1. RbNaHg4 (P6/mmm): r2SCAN+rVV10, harmonic upper-to-lower edge frequency ratio of the lowest phonon band gap (r2SCAN, 1 if no gap) 1.23, r2SCAN ZPE 12.6 meV per atom, r²SCAN-calculated S_vib at 298 K 342.6 J/(mol K)
2. CuLa₃Pd₂ (P4/mmm, tetragonal): r2SCAN distance to the convex hull 72 meV per atom, atomization energy per atom 4.53 eV per atom, DOS at the Fermi level 0.73 per eV per atom, band-structure Sommerfeld coefficient γ_band 10.26 mJ/(mol K²), calculated density 7.81 g/cm3
3. AuBi₂Sc₆ (P6̄2m, hexagonal): r2SCAN distance to the convex hull 29 meV per atom, atomization energy per atom 4.22 eV per atom, DOS at the Fermi level 0.61 per eV per atom, band-structure Sommerfeld coefficient γ_band 13.05 mJ/(mol K²), calculated density 6.83 g/cm3, formation enthalpy with spin-orbit coupling -0.644 eV per atom
4. Co₁₃Ga₃ (Amm2, orthorhombic): r2SCAN distance to the convex hull 49 meV per atom, atomization energy per atom 4.39 eV per atom, DOS at the Fermi level 0.46 per eV per atom, band-structure Sommerfeld coefficient γ_band 17.4 mJ/(mol K²), calculated density 8.92 g/cm3
5. CaCu₂Ga₃ (P6/mmm, hexagonal): r2SCAN distance to the convex hull 18 meV per atom, atomization energy per atom 3.41 eV per atom, DOS at the Fermi level 0.24 per eV per atom, band-structure Sommerfeld coefficient γ_band 3.36 mJ/(mol K²), calculated density 6.30 g/cm3
6. MnSe₂Ti₆ (P6̄2m, hexagonal): r2SCAN distance to the convex hull 33 meV per atom, atomization energy per atom 4.66 eV per atom, DOS at the Fermi level 0.60 per eV per atom, band-structure Sommerfeld coefficient γ_band 12.78 mJ/(mol K²), calculated density 5.88 g/cm3
7. O₉Pt₃Sr₂ (I23, cubic): r2SCAN vibrational contribution to the entropy at 50 K 25 J/(mol K), vibrational contribution to the entropy at 100 K 80 J/(mol K), vibrational contribution to the entropy at 200 K 189 J/(mol K), vibrational contribution to the entropy at 298 K 284 J/(mol K), vibrational contribution to the entropy at 600 K 493 J/(mol K), vibrational contribution to the entropy at 1000 K 662 J/(mol K)
8. Al₄GaW (P6₃22, hexagonal): r2SCAN distance to the convex hull 33 meV per atom, atomization energy per atom 4.32 eV per atom, DOS at the Fermi level 0.13 per eV per atom, band-structure Sommerfeld coefficient γ_band 1.92 mJ/(mol K²), calculated density 6.62 g/cm3, formation enthalpy with spin-orbit coupling -0.115 eV per atom
9. CeCo₉Si₄ (I4/mcm, tetragonal): r2SCAN distance to the convex hull 0.0 meV per atom, atomization energy per atom 5.05 eV per atom, DOS at the Fermi level 0.42 per eV per atom, band-structure Sommerfeld coefficient γ_band 13.7 mJ/(mol K²), calculated density 7.60 g/cm3; vs measured: Sommerfeld coefficient = 190 mJ/(mol K²) (roughly, from the heat capacity)
10. a-Ti₀.₈₂Bi₀.₁₈O₁.₉₁: r2SCAN+rVV10 (remark: a learned potential made the glass) S_vib at T = 300 K 2.27 k_B per atom, zero-point energy per atom 70.4 meV per atom
11. Ta5Fe (P4/mmm), +1.2% biaxial strain in the (100) plane: PBEsol+DMFT Sommerfeld coefficient γ 15.600 mJ/(mol K²)
12. O₃RhYb (Cmcm, orthorhombic): r2SCAN distance to the convex hull 23 meV per atom, atomization energy per atom 5.40 eV per atom, DOS at the Fermi level 0.56 per eV per atom, band-structure Sommerfeld coefficient γ_band 6.60 mJ/(mol K²), calculated density 9.86 g/cm3, formation enthalpy with spin-orbit coupling -2.226 eV per atom